First-principles data

compound	symmetry	system	theory	volume [Å^3/atom]	experimental value
MoNb2	I4/mmm	spin polarization neglected	r2SCAN	17.1	-
face-centered cubic rhodium metal	-	-	PET-OMAD-S (machine-learned potential)	13.5	volume = 13.75 Å³/atom (diffraction)
AuPt	P4/mmm	(110)-plane biaxial strain: -0.5%	EAM (force field)	17.0	-
TiLi4SiO6	Cm	-	r2SCAN	10.4	-
MnCd2O3	P31m	-	r2SCAN+U	15.3	-
ReNbO6	P21/m	-	r2SCAN	14.6	-
In3Pd4Li	Im-3m	-	r2SCAN	16.6	-
In2Au	Fm-3m	+2% uniaxial deformation along [110]	PBEsol	23.4	unstrained In2Au (Fm-3m): volume = 22.91 Å³/atom (diffraction)
ordered Ga0.25Al0.75N	I-42m	-	PET-OMat-S (machine-learned potential)	10.9	-
AlBeLiO3	P63mc	-	r2SCAN	7.6	-
ordered Zr0.5Ti0.5N	P4/mmm	-	PBE	11.0	-
InAuO2	P63/mmc	-	r2SCAN	14.8	-
Li2CaPbO4	I-42m	-	PBEsol	12.2	-
zirconium pyroarsenate	P21	-	r2SCAN	16.5	-
uranium(VI) oxide	I4/mcm	-	r2SCAN	18.3	UO3 (Pm-3m): volume = 18.06 Å³/atom (diffraction)
Heusler GaCu2Sc	-	-	PET-OMAD-S (machine-learned potential)	14.2	volume = 14.59 Å³/atom (diffraction)